DFT results

Q: What does PBE0 give for orthorhombic perovskite SrPbO3 (based on the r2SCAN crystal structure)?
A: The theoretical direct gap Eg^dir is 2.04 eV.
In the lab, it shows a band gap of 1.76 eV (optical).

Task: estimate the r²SCAN+rVV10 result for C12H12ErNaO12 in C2221 (remark: 4f levels left out).
Answer: theoretical direct gap Eg^dir 3.03 eV

Q: What does HSE06 give for Cs2LiBiCl6 in Fm-3m?
A: The theoretical direct gap Eg^dir is 4.92 eV, the theoretical energy gap including spin-orbit interaction is 3.37 eV and the theoretical SOC-corrected minimum direct gap is 3.87 eV.

Q: What does HSE06 give for rhombohedral CsTl(SO4)2 in R-3, #148?
A: The theoretical direct gap Eg^dir is 4.42 eV, the theoretical energy gap including spin-orbit interaction is 4.32 eV and the theoretical SOC-corrected minimum direct gap is 4.42 eV.

Q: What does HSE06 give for PaO(AsO4) in C2/c?
A: The theoretical direct gap Eg^dir is 5.10 eV, the theoretical energy gap including spin-orbit interaction is 4.78 eV and the theoretical SOC-corrected minimum direct gap is 4.78 eV.

Q: What does HSE06 give for monoclinic InSCl in P2_1/c, #14?
A: The theoretical direct gap Eg^dir is 3.44 eV and the theoretical energy gap including spin-orbit interaction is 3.44 eV.